DFT results

r²SCAN+rVV10 predicts that NbHSe2 (R3m) (NM calculation) has an average volume per atom of 17.0 A^3/atom.
In experiments on unstrained Sr2TiO4 (I4/mmm), the volume is 13.58 Å³/atom (diffraction). rigid-ion Morse (force field) gives Ruddlesden-Popper Sr2TiO4 (I4/mmm) (-1% uniaxial strain along [001]) an average volume per atom of 13.8 A^3/atom.
Experimentally, ReB2 (P63/mmc) at ambient pressure has a volume of 9.08 Å³/atom (diffraction). r2SCAN predicts that hexagonal ReB2 (P = 12 GPa) has an average volume per atom of 8.8 A^3/atom.
rev-vdW-DF2 gives OsY2Br2 (R3m) (NM calculation) an average volume per atom of 27.1 A^3/atom.
As measured, TiSi2 (Fddd) has a volume of 14.14 Å³/atom (diffraction). LAK predicts that TiSi2 (Fm-3m) has an average volume per atom of 17.7 A^3/atom.
r2SCAN predicts that Bi3Cd3La (P6_3/mmc) has an average volume per atom of 34.0 A^3/atom.
In experiments on unstrained GaN (P63mc), the volume is 11.52 Å³/atom (diffraction). PBE gives wurtzite GaN (P63mc) (+1.5% biaxial strain in the (0001) plane) an average volume per atom of 12.4 A^3/atom.
r2SCAN gives Be2LiP2 (P-3m1) an average volume per atom of 14.0 A^3/atom.
r2SCAN gives RhBi2HoO6 (R3) an average volume per atom of 14.1 A^3/atom.
r²SCANh predicts that TaAcRa2O6 (R3) has an average volume per atom of 17.9 A^3/atom.
r2SCAN predicts that FeNiLa2O6 (P2_1/c) has an average volume per atom of 11.7 A^3/atom.
PBE predicts that ordered Cd0.2Zn0.8Se (I-4m2) (-2% uniaxial deformation along [001]) has an average volume per atom of 24.6 A^3/atom.
r2SCAN predicts that MnV3 (Pm-3n) has an average volume per atom of 13.1 A^3/atom.
rev-vdW-DF2 gives Li2B3N3Br2 (P321) an average volume per atom of 16.2 A^3/atom.
Experiment gives unstrained CdAg (Pm-3m) a volume of 18.46 Å³/atom (diffraction). PET-OMAD-S (machine-learned potential) gives CsCl-type CdAg (-2.4% uniaxial deformation along [111]) an average volume per atom of 17.9 A^3/atom.
r2SCAN gives KKrTeF7 (Cmcm) an average volume per atom of 20.4 A^3/atom.
r2SCAN gives W5Ge2B (I4/mcm) an average volume per atom of 14.1 A^3/atom.
PBE gives Ti2W2Os2Si3 (Ima2) an average volume per atom of 14.5 A^3/atom.
PBEsol gives LuRbTe2 (R-3m) an average volume per atom of 34.9 A^3/atom.
CHGNet 0.3.0 (machine-learned potential) predicts that YNi2B2C (I4/mmm) has an average volume per atom of 10.9 A^3/atom.
r2SCAN predicts that Cd5S4Se (R3m) has an average volume per atom of 26.0 A^3/atom.
AM05 predicts that HgZn2S3 (P3m1) has an average volume per atom of 21.8 A^3/atom.
r2SCAN gives RbSbCl2F4 (C2/m) an average volume per atom of 21.8 A^3/atom.
r2SCAN predicts that Ac2PI (R-3m) has an average volume per atom of 35.0 A^3/atom.
r²SCAN+rVV10 predicts that CdBaSbP (P4/nmm) has an average volume per atom of 28.1 A^3/atom.
PET-MAD-S 1.6 (machine-learned potential) gives AlPtTi2 (P3m1) an average volume per atom of 16.0 A^3/atom.
r²SCAN+D4 predicts that ZnPoO3 (R3c) has an average volume per atom of 13.0 A^3/atom.
optB86b-vdW gives AuGeAs (Cc) an average volume per atom of 21.7 A^3/atom.
r2SCAN predicts that BiLaO2Se (I4mm) has an average volume per atom of 19.6 A^3/atom.
PET-OMat-S (machine-learned potential) gives ordered Zr0.5Ti0.5Si (Pmn2_1) (+0.5% equibiaxial strain in (001)) an average volume per atom of 16.5 A^3/atom.
r2SCAN gives Al8Be9Y2 (R-3m) an average volume per atom of 13.5 A^3/atom.
Experimentally, MgRh (Pm-3m) has a volume of 14.88 Å³/atom (diffraction). PET-OMAD-S (machine-learned potential) predicts that CsCl-type MgRh (Pm-3m) has an average volume per atom of 14.6 A^3/atom.